When tetragonal CsRbPbCl4 [I4mm, #107] is calculated with r2SCAN+rVV10, the Pb–Cl nearest-neighbor distance is 2.79 Å, the Rb–Cl nearest-neighbor distance is 3.20 Å and the Cs–Cl nearest-neighbor distance is 3.30 Å. We ran PET-OMat-S (machine-learned potential) on cubic ScLaNi4 [F-43m, #216] and found that its wavenumber of the lowest-lying optical phonon at the Brillouin zone centre (negative if imaginary) is 110.2 1/cm. When the (100) face of orthorhombic TaCoSi [Pnma, #62] (terminated by Ta over Ta and, on the other side, terminated by Co over Si) is calculated with r²SCAN, the average surface energy is 3.30 J/m2 and the mean tensile surface stress averaged over in-plane directions is 3.2 N/m. When monolayer MoSeS stacked on monolayer PtSSe is calculated with r2SCAN+rVV10, the areal binding energy is 16.1 meV/Å^2, the van der Waals gap is 3.43 Å and the interfacial dipole is 0.0605 eV. When tetragonal La2InO2 [I4/mmm, #139] is calculated with HSE, the calculated smallest valence-to-conduction band separation at the same k-point is 0.18 eV. Experiment gives SiO2 (Cc) a volume of 14.74 Å³/atom (diffraction). We ran r²SCAN on monoclinic SiO2 [Cc, #9] and found that its volume is 15.0 Å^3/atom. When monoclinic Cs4TeSeS4 [Cm, #8] is calculated with GGA-PBEsol (remark: doubtful), the average electronic part of the relative permittivity is 5.314 and the n_avg (long-wavelength limit, mean over directions) is 2.305. We ran r2SCAN+U on triclinic MgMnV(PO4)2F2 [P-1, #2] and found that its elastic stiffness C44 is 76.1 GPa, its elastic stiffness C55 is 69.0 GPa, its elastic stiffness C66 is 38.8 GPa, its elastic stiffness C14 is 3.0 GPa, its elastic stiffness C15 is 33.7 GPa and its elastic stiffness C16 is 3.3 GPa. In the lab, CuGe2P3 (F-43m) shows a hole mass of 0.56 m_e (optical effective mass, p-type, Hall and infrared reflectivity). We ran r²SCAN on CuGe2P3 [Cc] and found that its electron DOS mass mde is 0.32 m₀, its effective density of states in the conduction band at room temperature is 4.6e+18 cm⁻³, its spacing of the two lowest CBs is 0.45 eV, its effective mass (holes) is 0.25 m₀, its hole DOS mass mdh is 0.51 m₀ and its effective valence band density of states (300 K) is 9e+18 cm⁻³. When cubic NbNOF6 [I213, #199] is calculated with HSE, the calculated band-gap energy is 5.38 eV. When triclinic C4Br4S3 [P-1, #2] (under an applied pressure of 3 GPa) is calculated with rVV10, the harmonic average of the effective mass of holes over crystal directions is 2.211 m₀. We ran r²SCAN on orthorhombic CrFe5Al6 [Cmmm, #65] and found that its heat of formation is -0.21 eV/atom. We ran r²SCAN on tetragonal Y2Ir3CuAl4 [P-4m2, #115] and found that its DOS at EF with SOC is 0.58 per eV per atom and its E_coh (SOC) is 5.38 eV/atom. We ran r²SCAN on Rb2BaThO4 [P2/m] and found that its E above hull is 10 meV per atom, its cohesive energy is 5.35 eV/atom, its density is 6.03 g/cc and its DFT+SOC formation energy is -2.741 eV/atom. We ran r²SCAN on tetragonal LuZrSb [I4/mmm, #139] and found that its bulk modulus is 86 GPa. We ran r²SCAN on hexagonal CeCuIn [P-62m, #189] and found that its ρλ along the worst axis is 65.1 ×10⁻¹⁶ Ω m².